When O5V3 (P2/c) is measured, the ordered moment is 1.05 μB (for V, 1.5 K, neutron powder diffraction). We ran DFT (PBEsol) on oxyvanite (O₅V₃) and found that its near-Fermi-level density of states (DOS, window half-width ≈ 0.4 eV) is 0.640 states/eV per atom, its DOS spin polarization near EF is 80.88 % and its largest atomic spin magnetic moment is 1.662 μ_B.
We ran r2SCAN meta-GGA on Mn2Fe(CN)6 [P-31m] and found that its Mn 3d electron count per atom (filled states) is 5.2, its occupied Mn 3d band centre relative to the VBM is -2.00 eV, its Fe 3d electron count per atom (filled states) is 6.8, its occupied Fe 3d band centre relative to the VBM is -2.19 eV, its C 2p electron count per atom (filled states) is 2.4 and its occupied C 2p band centre relative to the VBM is -4.48 eV.
We ran r2SCAN meta-GGA on InAl3As4 [P-43m] and found that its maximum thickness-shear electromechanical coupling coefficient k² is 0.1 %, its largest thin-film piezoelectric coefficient e31,f is 0.06 C/m² and its highest figure of merit for piezoelectric energy harvesting is 0 GPa.
When Ge₃Si₄Sn [Amm2, no. 38] (pressure: 2 GPa) is calculated with HSE06 hybrid DFT, the mean atomic volume is 22.2 Å³/atom.
We ran HSE06 with spin–orbit coupling on CuScSe₄Zr [Imma, no. 74] and found that its c-axis electrical conductivity per relaxation time σ/τ of the undoped material at 300 K is 0.0022 ×10¹⁸ per Ω m s, its c-axis electrical conductivity per relaxation time σ/τ of the undoped material at 600 K is 0.12 ×10¹⁸ per Ω m s and its c-axis electrical conductivity per relaxation time σ/τ of the undoped material at 900 K is 0.56 ×10¹⁸ per Ω m s.
When Co₅IrNi₄ [P1, no. 1] is calculated with r2SCAN meta-GGA, the elastic constant C44 is 108 GPa, the elastic constant C55 is 98.5 GPa, the elastic constant C66 is 76.1 GPa, the elastic constant C14 is 16.7 GPa, the elastic constant C15 is -9.6 GPa and the elastic constant C16 is 2.8 GPa.
We ran r2SCAN meta-GGA on F₆HgLiRb [P312, no. 149] and found that its Curie-Weiss temperature θCW is 4.0 K.
When Mo₂NbTa₆ [C2/m, no. 12] is calculated with r2SCAN meta-GGA, the imaginary part of the interband dielectric function at 3 eV is 19 and the imaginary part of the interband dielectric function at 5 eV is 18.